ThSi2-type yttrium disilicide / DFT-r2SCAN / plasma frequency ω_p 5.55 eV / v_F,rms 7.44 ×10⁵ m/s / λ × ρ_0 12.5 ×10⁻¹⁶ Ω m² / ħω_p,min 5.14 eV / maximum plasma frequency 6.30 eV / electrical resistivity times electron mean free path (ρ·λ) for transport along the best axis 10.4 ×10⁻¹⁶ Ω m²
SbSO (I4/mmm) / DFT-PBEsol / volume 17.1 Å³/atom
Co1 Ge1 Y2 (Amm2, no. 38) / DFT-r2SCAN / T_Curie 366 K / mean-field transition temperature T_MF 537 K / Weiss temperature 537 K / bandwidth of spin-wave excitations 563 meV
Al4 Co3 Pd1 (P4/mmm, no. 123) / DFT-r2SCAN / Pd-site V_zz 1.41 ×10²¹ V/m² / Pd quadrupolar asymmetry parameter η_Q 0.82 / Pd quadrupolar coupling magnitude 22.6 MHz / highest Pd NQR frequency 6.14 MHz
SrOF (C2/m) / DFT-PBEsol / G_VRH 34.51 GPa / Young's modulus (Voigt–Reuss–Hill average) 90.07 GPa / ν_H 0.305 / longitudinal wave speed c_L in a polycrystal 5.284 km s⁻¹ / transverse acoustic velocity v_T in polycrystalline form 2.798 km s⁻¹
cubic hafnium nitride (100) on top of trigonal magnesium bromide (0001) / r²SCAN+rVV10 with HSE06 band edges (remark: this method failed a lab check: a barrier's change between two metals on one substrate) / electron injection barrier -0.16 eV / hole injection barrier 5.62 eV
KLuS2 (R-3m), (0001) surface, ending in half a plane of K over S, from the bulk band edges / DFT-HSE06 (remark: The ionisation energy lies outside the usual range, so it may be wrong) / surface electron affinity χ -1.14 eV
Au3 Cu4 Rh1 (I4/mmm, no. 139) / DFT-PBEsol / unit-cell parameter c 13.75 angstrom / crystallographic density D_x 14.32 g/cm^3 / average nearest-neighbour interatomic distance 2.618 angstrom
hexagonal carbon(0001)/rosiaite-type lead metaantimonate (11-20) interface / r²SCAN+rVV10 / d_min (film–substrate) 2.90 angstrom / dipole-induced potential shift at the interface -0.35 eV
Al4 Ca1 Pd6 (P-6m2, no. 187) / DFT-r2SCAN / ε_2^inter(3 eV) 10 / ε_2^inter(5 eV) 5.5
cadmium metastannate (R32, no. 155) / PBEsol+D3(BJ) (remark: doubtful: the gap is so narrow that the bands may be inverted) / CBM effective mass 0.13 m_e
Cu2MgAlTe4 (I-42m) / r²SCAN+rVV10 / Mg quadrupolar coupling magnitude 0.457 MHz / highest Mg NQR frequency 0.137 MHz / Al-site V_zz -0.38 ×10²¹ V/m² / Al quadrupolar asymmetry parameter η_Q 0.00 / Al quadrupolar coupling magnitude 1.35 MHz / highest Al NQR frequency 0.404 MHz
tetragonal niobium phosphide (001)/face-centered cubic platinum(111) interface / r²SCAN+rVV10 / d_min (film–substrate) 2.58 angstrom
As2 Cu1 Hf6 (P-62m, no. 189) / DFT-r2SCAN / heat of formation -0.65 eV per atom
As4 Ba3 In2 (Pnnm, no. 58) / r²SCAN+rVV10 / number of 5p electrons per barium atom in filled states 6.0 / Ba 5p-band center vs. VBM (occupied states) -13.23 eV / number of 5s electrons per indium atom in filled states 1.1 / In 5s-band center vs. VBM (occupied states) -5.73 eV / number of 5p electrons per indium atom in filled states 1.8 / number of 4s electrons per arsenic atom in filled states 1.7
Cu3 O6 Y1 (P-3m1, no. 164) / DFT-r2SCAN / crystallographic density D_x 5.31 g/cm^3 / ΔE vs. competing phases 132 meV atom⁻¹ / atomisation energy per atom 4.65 eV per atom
Cd1 Hf1 Pd6 (P4/mmm, no. 123), at the lattice parameters of HfPd6In / PET-OMat-S (machine-learned potential) / lowest zone-centre optic mode frequency (negative when imaginary) 88.40 cm-1
KSeCN (P21/c) / r²SCAN+rVV10 / stiffness coefficient c11 20.8 GPa / stiffness coefficient c12 8.5 GPa / stiffness coefficient c13 13.7 GPa / stiffness coefficient c22 29.0 GPa / stiffness coefficient c23 11.4 GPa / stiffness coefficient c33 14.8 GPa
BaIr2P2 (I4/mmm) / PBEsol+SOC / Eliashberg coupling constant λ 0.58 / proportion of the total e-ph coupling strength λ carried by the three lowest-lying branches 34 % / T_c 2.1 K / superconducting Tc from anisotropic theory 2.2 K / superconducting transition temperature from the McMillan formula 2.5 K / Allen–Dynes T_c 2.5 K [measured: superconducting temperature = 2.1 K (by resistivity and magnetisation, on a polycrystal)]
Co5 Te6(10-11) slab (R-3, no. 148), slab thickness = 10.8 Å / DFT-r2SCAN / surface energy 0.61 J/m2
Na2 O7 Pa2 Pb1 (Imm2, no. 44) / r²SCAN+SOC / spin-splitting energy ΔE (VB) 210 meV / VB spin-splitting coefficient α 0.96 eV Å / SOC-induced conduction-band spin splitting 69 meV / coefficient α of the linear-in-k spin splitting in the conduction band 0.34 eV Å
Al4 Ca1 Mg4 N8 Sr1 (P1, no. 1) / DFT-HSE06 / optical transition energy (median) 8.644 eV / energy of mixing ΔE_mix (reference states: CaMg2Al2N4 and SrMg2Al2N4, both in space group Cm) 2.758 meV atom⁻¹
strontium hafnium sulfide (Pmc2_1, no. 26) / r²SCAN shifted to the HSE06 gap / computed absorption onset energy minus bandgap 0.51 eV / E_onset (direct absorption, α = 10/μm) 2.51 eV / optical absorption coefficient for vertical transitions at a wavelength of 589 nm 0.33 per μm / ideal solar cell efficiency for a 0.5 μm thick absorber with direct absorption only 15.7 %
Ca3 La1 P3 (P2_13, no. 198), at T = 300 K / DFT-r2SCAN / phonon thermal conductivity (κ_ph) 2.1 W/(m·K) / κ_L (isotopically pure) 2.1 W/(m·K) / κ_L at 100 nm grain size 1.7 W/(m·K) / lattice thermal diffusivity α_L 1.3 mm²/s / heat capacity at constant volume (C_v) 1.56 MJ/(m³ K) / anharmonic linewidth/frequency (heat-capacity-weighted, %) 1.6